First-principles data

* NbGe2 in #62: isotropic Eliashberg theory in r2SCAN superconducting temperature by isotropic Eliashberg theory 3.5 K [lab value: NbGe2 (P6222): superconducting temperature = 2 K (roughly, by heat capacity, on a single crystal)]
* Nb3S4 in P63/m, spin-orbit: if heavy: isotropic Eliashberg theory in r2SCAN superconducting temperature by isotropic Eliashberg theory 7.5 K [lab value: superconducting temperature = 3.83 K (hexagonal, single crystal, SQUID magnetisation)]
* Ca5Al9 in #166: isotropic Eliashberg theory in r2SCAN superconducting temperature by isotropic Eliashberg theory 0.0 K
* ZrNb2C3 in #164: isotropic Eliashberg theory in r2SCAN superconducting temperature by isotropic Eliashberg theory 11.4 K
* Zr6N5 in #12: isotropic Eliashberg theory in r2SCAN superconducting temperature by isotropic Eliashberg theory 4.7 K